Q: What does BEEF-vdW give for a neutral Se vacancy (VSe) (site 2 of 4) in trigonal Cd2SSe2Zn (space group P3m1) (36-site supercell)?
A: The calculated widest gap near the Fermi level is 0.837 eV and the calculated gap between filled and empty levels is 0.837 eV.

Task: estimate the PET-MAD-S 1.6 (machine-learned potential) result for monoclinic AgGa2La8 (space group C2/m).
Answer: shear modulus (Hill average) 10.25 GPa, Young's modulus (Hill average) 28.06 GPa, Poisson's ratio (Hill average) 0.368, longitudinal speed of sound in a polycrystal 2.702 km/s, transverse speed of sound in a polycrystal 1.233 km/s and elastic Debye temperature 132.6 K

Q: What does r²SCAN give for orthorhombic As3CsMgZn3 (space group Pmm2)?
A: The lowest optical phonon at the zone centre (negative if imaginary) is 44.29 cm⁻¹.

Task: estimate the r²SCAN result for kesterite CZTSe (space group I-4) (at 3 GPa).
Answer: lowest optical phonon at the zone centre (negative if imaginary) 56.28 cm⁻¹, mean lattice thermal conductivity at 300 K 7.943 W/(m K), lattice thermal conductivity across the c axis at 300 K 7.945 W/(m K), lattice thermal conductivity along the c axis at 300 K 7.937 W/(m K) and mean lattice thermal conductivity at 300 K with a single isotope of each element 8.049 W/(m K)
Experiment gives Cu2ZnSnSe4 (I-4) a thermal conductivity of 3.75 W/(m K) (at slightly above 300 K, on a pressed powder). Experiment gives Cu2ZnSnSe4 (I-4) at ambient pressure a thermal conductivity of 3.3 W/(m K) (300 K) and a thermal conductivity of 3.2 W/(m K).

Q: What does r2SCAN+SOC give for tetragonal GeHfNbTi (space group P4mm)?
A: The density of states within about 0.2 eV of the Fermi level is 0.714 states/eV per atom and the mean Fermi velocity is 3.406 10⁵ m/s.

Task: estimate the r²SCAN result for cubic Ba2MgO6Ru (space group Fm-3m).
Answer: field gradient Vzz (Ba) 0.00 ×10²¹ V/m², field gradient Vzz (Mg) 0.00 ×10²¹ V/m², field gradient Vzz (Ru) 0.00 ×10²¹ V/m², field gradient Vzz (O) 5.53 ×10²¹ V/m², field gradient's asymmetry (O) 0.00 and quadrupole coupling size (O) 3.43 MHz

Task: estimate the r2SCAN+U result for cryolite-type sodium hexafluorovanadate(III).
Answer: bulk modulus 53 GPa

Q: What does r²SCAN give for orthorhombic HfNb2Zr (space group Cmm2)?
A: The interband ε2 (0.5 eV) is 142, the interband ε2 (0.75 eV) is 81, the interband ε2 (1 eV) is 45, the interband ε2 (1.25 eV) is 30, the interband ε2 (1.5 eV) is 18 and the interband ε2 (2 eV) is 12.

Task: estimate the r²SCAN result for tetragonal Co3Ir4Ru (space group P4/mmm).
Answer: bulk modulus 285 GPa

Task: estimate the r²SCAN result for Rb3PbNp2O9 (space group P-3m1).
Answer: hole mass (in the ab plane) 13 m_e

Task: estimate the r2SCAN+rVV10 result for orthorhombic AsLa2Si (space group Cmcm).
Answer: elastic constant (C11) 133 GPa, elastic constant (C12) 46.3 GPa, elastic constant (C13) 58.7 GPa, elastic constant (C22) 108 GPa, elastic constant (C23) 27.5 GPa and elastic constant (C33) 123 GPa

Task: estimate the r2SCAN with HSE06 band edges result for Cl on the S site (ClS) in triclinic HK2S4SbZn (space group P-1) (Wyckoff position 2i (0.01, 0.8, 0.29)).
Answer: emission width at 300 K (hole capture at charge 0) 0.54 eV

Task: estimate the SevenNet-0 (machine-learned potential) result for Ca2GaIO6 (space group R3).
Answer: bulk modulus 54 GPa

Q: What does vdW-DF2 give for a neutral V interstitial in Mo2V2Se7Te (space group Cm) (24-atom cell, from the pure elements) (remark: doubtful: it includes the strain energy of another functional's geometry)?
A: The formation energy is 1.12 eV.

Task: estimate the HSE06+SOC result for Al0.0625Ga0.9375N/Al0.25Ga0.75N on Al0.0625Ga0.9375N(0001).
Answer: electron barrier from the first layer into the second 0.215 eV, calculated first layer's gap 3.355 eV and calculated second layer's gap 3.709 eV

Q: What does r2SCAN+rVV10 give for a film of SiO2(01-11) (P3221) on Bi12GeO20(100) (I23)?
A: The shortest distance across is 1.63 Å.

Q: What does HSE06+D3 give for orthorhombic stannous oxide (space group Cmce)?
A: The longest distance from Sn to its first shell of neighbours is 2.405 Å.

Q: What does HSE06 give for Nd2Cu2Hg (space group Cmmm) (remark: 4f levels left out)?
A: The calculated band gap is 0.00 eV.

Q: What does a learned potential give for a-Si0.81Ta0.19O1.32N0.51?
A: The density is 3.569 g/cm³, the number density is 71.326 atoms/nm³ and the mean coordination of the cations is 4.175.

Task: estimate the r²SCAN result for Y5AgSe8 (space group I-4).
Answer: volume 23.7 Å³/atom

Task: estimate the r²SCAN result for orthorhombic CrInMgS4 (space group Imma).
Answer: elastic constant (C44) 44.2 GPa, elastic constant (C55) 43.9 GPa and elastic constant (C66) 18.6 GPa

Q: What does r²SCAN give for tetragonal GaHfNi6 (space group P4/mmm)?
A: The states at the Fermi level per eV per atom of its element (Hf 5d) is 0.11, the states at the Fermi level per eV per atom of its element (Ni 3d) is 0.65, the states at the Fermi level per eV per atom of its element (Ga 4s) is 0.014 and the states at the Fermi level per eV per atom of its element (Ga 4p) is 0.091.

Task: estimate the r2SCAN+rVV10 result for monoclinic Br8Cd2CsY (space group C2/m).
Answer: electron density of states mass 0.61 m_e, effective density of conduction states at 300 K 1.2e+19 per cm³, distance to the next conduction band 0.68 eV, hole mass 2.7 m_e, hole density of states mass 3.3 m_e and effective density of valence states at 300 K 1.5e+20 per cm³

Task: estimate the r²SCAN result for monoclinic AmCa2O6Sb (space group Pc).
Answer: net magnetic moment 0.60 μB/atom

Task: estimate the r²SCAN result for tetragonal AgMn2Pd3 (space group P4/mmm).
Answer: field gradient Vzz (Mn) -1.45 ×10²¹ V/m², field gradient's asymmetry (Mn) 0.00, quadrupole coupling size (Mn) 11.6 MHz, highest NQR line (Mn) 3.47 MHz, field gradient Vzz (Ag) -1.08 ×10²¹ V/m² and field gradient's asymmetry (Ag) 0.00

Task: estimate the r²SCAN result for orthorhombic B2BaSe6 (space group Cmce).
Answer: isochoric specific heat at 298 K 0.306 J/(g K)

Q: What does r2SCAN+rVV10 with HSE06 band edges give for a film of ScPt3(100) (Pm-3m) on SrO(100) (Fm-3m) (remark: this method failed a lab check: a barrier's change between two metals on one substrate)?
A: The electron barrier is 2.73 eV and the hole barrier is 2.04 eV.

Q: What does r²SCAN give for monoclinic AgAu3Ga (space group P21/m)?
A: The volume is 17.5 Å³/atom.

Q: What does r²SCAN give for Zr5Al3P (space group P63/mcm)?
A: The mean Bader charge (Zr) is 1.11 e, the mean Bader charge (Al) is -1.29 e and the mean Bader charge (P) is -1.66 e.

Q: What does r2SCAN+rVV10 give for the (010) orthorhombic BeCdTe2 surface (space group Pca21)?
A: The surface energy is 0.42 J/m2.

Q: What does r²SCAN give for Zr3NbBi (space group C2/m)?
A: The interband ε2 (0.5 eV) is 61, the interband ε2 (0.75 eV) is 47, the interband ε2 (1 eV) is 40, the interband ε2 (1.25 eV) is 35, the interband ε2 (1.5 eV) is 30 and the interband ε2 (2 eV) is 25.

Task: estimate the r²SCAN result for tetragonal Pd6PtRh (space group P4/mmm).
Answer: shear modulus 68.6 GPa, Young's modulus 184 GPa, Poisson ratio 0.34, density 13.1 g/cm³, hydrostatic bulk modulus 198 GPa and universal anisotropy index 0.96